| crystal | symmetry | system | experiment | theory | remark | result |
|---|---|---|---|---|---|---|
| C11H9O10 | R3 | - | - | r2SCAN | - | ρ_calc 1.39 g/cc; decomposition energy (negative if stable) 104 meV/atom; energy of cohesion 5.18 eV/atom |
| TiCaGeO5 | P2_1/c, #14 | spin-paired calculation | - | r2SCAN | - | calculated band gap 3.39 eV |
| V2ZrH3 | R-3m, #166 | - | - | r2SCAN | the magnetic order is undecided | maximum local moment m_max 1.25 μB; magnetization 0.00 T; absolute value of the spin polarization at EF 0.0 %; energy of the lowest non-ferromagnetic order relative to the ferromagnetic state -1 meV per magnetic atom |
| vacancy-ordered double perovskite SnCs2Cl6 | Fm-3m, #225 | - | volume = 30.97 Å³/atom (diffraction) | PBEsol | - | V/N 30.8 A^3/atom |
| Nb4AsP3 | C2 | +2.4% biaxial strain in the (001) plane, other dimensions held | - | revTPSS | - | density of electronic states g(E) within roughly 0.2 eV on either side of the Fermi level 0.149 states/eV per atom |
| Ra4Hg | I4/m | - | - | r2SCAN | - | enthalpy of formation -0.18 eV/atom |
| Pd2Ca2Li | Immm, #71 | - | - | phonons alone in r²SCAN, at 300 K | - | electron mean free path λ at room temperature (r2SCAN) 23.8 nm |
| GaCaBa2 | Cmcm, #63 | - | - | r2SCAN | - | V/N 46.2 A^3/atom |